{"compound": "rock-salt magnesium selenide", "method": "G0W0@HSE06", "smallest direct quasiparticle gap from G0W0 on top of HSE06 [eV]": 4.45, "difference between the lowest direct and fundamental band gaps (E_dir − Eg) from G₀W₀ on top of HSE06 [eV]": 0.74, "expt.": "MgSe (zinc blende, F-43m): band gap = 4.05 eV (300 K)"}
{"compound": "AuNbPt", "space_group": "P4/nmm", "method": "r²SCAN", "ΔHf [eV per atom]": -0.42}
{"compound": "F₆NaRbTi", "space_group": "F4̄3m", "method": "GGA-PBE", "calculated VBM–CBM gap [eV]": 4.87}
{"compound": "MgZnO2", "space_group": "P-4m2", "system": "+1% biaxial strain in the (100) plane", "method": "PBE0@PBE", "calculated min. direct gap [eV]": 4.388, "expt.": "MgZnO2 (alloy, P63mc): band gap = 4.5 eV (film)"}
{"compound": "In₃Pd₂", "space_group": "P3̄m1", "method": "r²SCAN", "V/N [Å^3/atom]": 20.0}
{"compound": "C₂HfMoV", "space_group": "R3m", "method": "GGA-PBEsol", "electronic density of states near the Fermi level (within about 0.2 eV) [states/eV per atom]": 0.313, "shear modulus (VRH average) [GPa]": 141.3, "Young's modulus (Voigt–Reuss–Hill average) [GPa]": 354.2, "C11 [GPa]": 448.6, "C12 [GPa]": 111.3, "C13 [GPa]": 145.8}
{"compound": "Cl₂FSb", "space_group": "P1̄", "method": "r²SCAN+rVV10", "min ω_opt(Γ) [cm⁻¹]": 68, "highest phonon frequency at Γ with the non-analytical term correction [cm⁻¹]": 541, "average polar-mode frequency ⟨ω⟩ [cm⁻¹]": 107}
{"compound": "AgAu₂", "space_group": "I4/mcm", "method": "SevenNet-0 (machine-learned potential)", "ΔHf [eV per atom]": 0.13}
{"compound": "AuBr₃Lu₂O₂", "space_group": "P1̄", "method": "r²SCAN", "net magnetic moment μ [μB/atom]": 0.00}
{"compound": "hexagonal magnesium diboride", "system": "-0.8% biaxial strain parallel to (112̄0)", "method": "PET-OMat-S (machine-learned potential)", "V/N [Å^3/atom]": 9.5, "expt.": "unstrained MgB2 (P6/mmm): volume = 9.68 Å³/atom (diffraction)"}
{"compound": "AgBaBi (101̄2)", "space_group": "P6₃/mmc", "method": "r²SCAN", "surface energy [J/m²]": 0.56}
{"compound": "Mn2Pt2Si", "space_group": "I4/mmm", "method": "r²SCAN", "net magnetic moment μ [μB/atom]": 0.00}
{"compound": "AuBaSbSr", "space_group": "F4̄3m", "method": "GGA-PBE", "ΔHf [eV per atom]": -0.94}
{"compound": "Tl4OCl2", "space_group": "P4/mmm", "method": "HSE", "calculated lowest direct bandgap [eV]": 1.98}
{"compound": "C₂HfSi", "space_group": "P3m1", "system": "-1.6% [11̄00] uniaxial strain", "method": "SevenNet-0 (machine-learned potential)", "V/N [Å^3/atom]": 12.8}
{"compound": "Mo₂BC (molybdenum borocarbide)", "space_group": "Cmcm", "method": "r²SCAN", "net magnetic moment μ [μB/atom]": 0.00}
{"compound": "HfZrTi4N6", "space_group": "P-1", "system": "neutral N vacancy (next to 6 Ti), 24-atom cell", "method": "r²SCAN", "electronic density of states near the Fermi level (within about 0.4 eV) [states/eV per atom]": 0.394}
{"compound": "TiSiC2", "space_group": "R3m", "method": "GGA-PBEsol", "remark": "without LO-TO splitting", "highest Γ-point phonon frequency [cm⁻¹]": 755}
{"compound": "Cl₆Cs₂KLa", "space_group": "Fm3̄m", "method": "r²SCAN0", "V/N [Å^3/atom]": 37.8}
{"compound": "CrO₆RuSr₂", "space_group": "Cmc2₁", "system": "transition: Curie", "method": "PBE force theorem", "Weiss constant θ from force-theorem Jij [K]": -811, "width of the magnon spectrum from force-theorem calculations [meV]": 249}
{"compound": "Mn₂SSe", "space_group": "R3̄m", "method": "HSE", "maximum local magnetic moment [Bohr magnetons]": 4.44, "magnetization [T]": 0.00, "E(lowest non-FM order) − E(FM) [meV per magnetic atom]": -67}
{"compound": "B1 zirconium carbide", "system": "+1.5% biaxial strain parallel to (001)", "method": "r²SCAN", "ρ(300 K) [μΩ·cm]": 20.5, "expt.": "unstrained ZrC (cubic, Fm-3m): resistivity = 43 μΩ cm (approximate)"}
{"compound": "KClO₃ (potassium chlorate)", "space_group": "P2₁3", "method": "GGA-PBE", "ΔHf [eV per atom]": -0.72, "expt.": "KClO3 (monoclinic, P21/m): formation enthalpy = -93.5 kcal/mol (298 K)"}
{"compound": "Co₂CsSe₂", "space_group": "I4/mmm", "method": "r²SCAN", "maximum local magnetic moment [Bohr magnetons]": 2.09, "magnetization [T]": 0.00, "E(lowest non-FM order) − E(FM) [meV per magnetic atom]": -15, "expt.": "ordered moment = 0.52 μB (single crystal, for Co, SQUID-VSM magnetisation)"}